Calculated properties

crystal & symmetry & case & functional & average volume per atom [Å³/atom] & experiment \\
\hline
Sn12PoS23 & P1 & - & HSE06+D3 & 24 & - \\
sodium (Na) & Im-3m, No. 229 & no spin & r2SCAN meta-GGA & 38 & Na (Im-3m): volume 39.49 Å³/atom (293 K, diffraction) \\